compound	symmetry	functional	average volume per atom [Å³ per atom]	experiment
monoclinic CoLa3Ge3	No. 12	r2SCAN meta-GGA	24	-
hexagonal mercury(II) sulfide	No. 186	DFT-LDA	25	HgS (F-43m): volume 25.05 Å³/atom (diffraction)